{"formula": "MnZrSe3", "sg": "P21/m", "xc": "r2SCAN+rVV10", "ω_max [cm-1]": 260, "average phonon frequency [cm-1]": 143, "Debye temperature from the mean phonon frequency [K]": 274, "widest phononic band gap [cm-1]": 0, "vibrational energy at 0 K [meV per atom]": 26.5, "gravimetric heat capacity at constant volume (298 K) [J/g·K]": 0.311}
{"formula": "titanium nickel osmium antimonide Ti2NiOsSb2", "sg": "I-42d, tetragonal", "xc": "r²SCAN", "r2SCAN Eg w/o SOC [eV]": 0.51}
{"formula": "PbFCl-type CaHCl", "case": "free carriers (electrons)", "xc": "HSE06+SOC", "Seebeck coefficient S at T = 300 K and doping concentration 1e+18 cm⁻³ [μV K⁻¹]": -437, "Seebeck coefficient S at T = 300 K and doping concentration 1e+19 cm⁻³ [μV K⁻¹]": -244, "Seebeck coefficient S at T = 300 K and doping concentration 1e+20 cm⁻³ [μV K⁻¹]": -86, "Seebeck coefficient S at T = 300 K and doping concentration 1e+21 cm⁻³ [μV K⁻¹]": -26}
{"formula": "Cs4CaPu3O12", "sg": "R-3", "xc": "r2SCAN+U", "local magnetic moment on Pu [Bohr magnetons]": 1.97}
{"formula": "Ti-Al compound Ti5Al2", "sg": "C2/m, monoclinic", "xc": "r²SCAN", "bulk modulus K [GPa]": 111}
{"formula": "Sc4Ru2CuAl", "sg": "R-3m", "xc": "r²SCAN", "color coordinate L*": 74, "a* (CIELAB colour)": -6, "CIELAB yellow-blue coordinate b*": 1, "CIELAB chroma C*": 6}
{"formula": "barium lutetium oxide BaLu2O4", "sg": "Pnma, orthorhombic", "xc": "r²SCAN", "ω_max [cm-1]": 582, "average phonon frequency [cm-1]": 271, "Debye temperature from the mean phonon frequency [K]": 519, "widest phononic band gap [cm-1]": 16, "vibrational energy at 0 K [meV per atom]": 50.4, "gravimetric heat capacity at constant volume (298 K) [J/g·K]": 0.268}
{"formula": "Ca2IrN2", "sg": "I4/mmm", "xc": "r²SCAN", "Neel temperature [K]": 45, "T_MFA [K]": 60}
{"formula": "barium arsenide BaAs2", "sg": "Pc, monoclinic", "case": "(011) surface, outermost layer As, subsurface As, from the bulk band edges", "xc": "HSE06", "surface electron affinity (EA) [eV]": 2.92}
{"formula": "nickel rhodium boride Ni2RhB", "sg": "Cmcm, orthorhombic", "xc": "r²SCAN", "n(Ni 3d) per atom summed over filled states": 8.8, "occupied Ni 3d band centre relative to EF [eV]": -2.08, "n(Rh 4d) per atom summed over filled states": 8.3, "occupied Rh 4d band centre relative to EF [eV]": -3.02, "n(B 2p) per atom summed over filled states": 2.6, "occupied B 2p band centre relative to EF [eV]": -4.91}
{"formula": "orthorhombic KAuO2 (011)/chalcopyrite CuBS2 (110) interface", "xc": "r2SCAN+rVV10", "work per unit area to separate the interface into two free surfaces [J/m²]": 0.465, "minimum atom–atom distance between film and substrate [Å]": 1.46, "interfacial dipole energy [eV]": -1.60}
{"formula": "3R-NbSe2", "sg": "R3m, rhombohedral", "xc": "r2SCAN+rVV10", "Nb c-axis RMS displacement at 298 K [Å]": 0.088, "root-mean-square displacement of niobium perpendicular to the c axis at 298 K [Å]": 0.071, "Se c-axis RMS displacement at 298 K [Å]": 0.083, "root-mean-square displacement of selenium perpendicular to the c axis at 298 K [Å]": 0.084}
{"formula": "Hf-Be-In compound Hf2Be2In", "sg": "P4/mbm, tetragonal", "case": "(110) surface", "xc": "r²SCAN", "γ_surf [J/m²]": 2.17}
{"formula": "niobium iodide NbI2", "sg": "I-4m2, tetragonal", "xc": "optB86b-vdW", "magnetization [T]": 0.00, "magnitude of the spin polarization at the Fermi level [%]": 0.00}
{"formula": "LaAl0.75Sc0.25O3/K0.5Na0.5TaO3 on LaAl0.75Sc0.25O3(001)", "xc": "a dielectric-dependent hybrid+SOC", "remark": "this method failed a lab check: barrier for electrons", "CBO (K0.5Na0.5TaO3 − LaAl0.75Sc0.25O3) [eV]": -2.011}
{"formula": "Sr2PtH4", "sg": "I4/mmm", "case": "-1% biaxial strain in the (001) plane", "xc": "r²SCAN", "lowest optical-branch frequency at the BZ center (negative for an imaginary mode) [cm-1]": 86.03}
{"formula": "CuFe4AlS8", "sg": "P-4", "xc": "r²SCAN", "theoretical density [g/cm3]": 3.35, "formation energy ΔEcp relative to the most competing phases [meV per atom]": 47, "E_coh per atom [eV atom⁻¹]": 4.18, "DOS at the Fermi level [per eV per atom]": 0.04}
{"formula": "Y4GeO8", "sg": "Pnma, orthorhombic", "case": "hydrogen interstitial, in the growth environment that most promotes this defect", "xc": "r2SCAN with HSE06 band edges", "defect formation energy E^f for a mid-gap Fermi level [eV]": 1.05}
{"formula": "strontium aluminum fluoride SrAlF5", "sg": "P2_1/c, monoclinic", "case": "samarium incorporated on the strontium sublattice, Wyckoff position 4e at (0.18, 0.22, 0.36)", "xc": "r2SCAN with HSE06 band edges", "zero-phonon energy for hole capture at a centre of charge 0 [eV]": 8.63, "E_rel (h⁺ capture at q = 0) [eV]": 1.70, "average phonon energy for hole capture in charge state 0 [meV]": 52, "S (Huang–Rhys, lower bound) for h⁺ capture at q = 0": 32.7, "classical activation energy for non-radiative capture of a hole by the defect with charge 0 [eV]": 7.05, "peak emission energy Eem for hole capture at charge 0 (if radiative) [eV]": 6.93}
{"formula": "Al/GaSb (110) contact", "xc": "r²SCAN", "interfacial energy γ [J/m²]": 0.91}
{"formula": "rubidium copper zirconium selenide RbCuZrSe3", "sg": "Cmcm, orthorhombic", "case": "at the r2SCAN+rVV10 geometry", "xc": "r2SCANh", "computed energy band gap [eV]": 1.02, "lab value": "band gap 0.95 eV (diffuse reflectance)"}
{"formula": "Sr-Bi compound Sr4Bi3", "sg": "I-43d, cubic", "xc": "r2SCAN+rVV10", "n(Bi 6s) per atom summed over filled states": 1.8, "occupied Bi 6s band centre relative to EF [eV]": -9.69, "n(Bi 6p) per atom summed over filled states": 4.8, "occupied Bi 6p band centre relative to EF [eV]": -1.04}
{"formula": "GeNb3S6", "sg": "P6_3/mcm, hexagonal", "case": "hole transport", "xc": "HSE06+SOC", "Seebeck coefficient S at T = 300 K and doping concentration 1e+18 cm⁻³ [μV K⁻¹]": 10, "Seebeck coefficient S at T = 300 K and doping concentration 1e+19 cm⁻³ [μV K⁻¹]": 10, "Seebeck coefficient S at T = 300 K and doping concentration 1e+20 cm⁻³ [μV K⁻¹]": 10, "Seebeck coefficient S at T = 300 K and doping concentration 1e+21 cm⁻³ [μV K⁻¹]": 8}
{"formula": "Ca-Cu compound Ca3Cu2", "sg": "Cmc2_1, orthorhombic", "xc": "r2SCAN+rVV10", "color coordinate L*": 87, "a* (CIELAB colour)": 0.00, "CIELAB yellow-blue coordinate b*": 9, "CIELAB chroma C*": 9}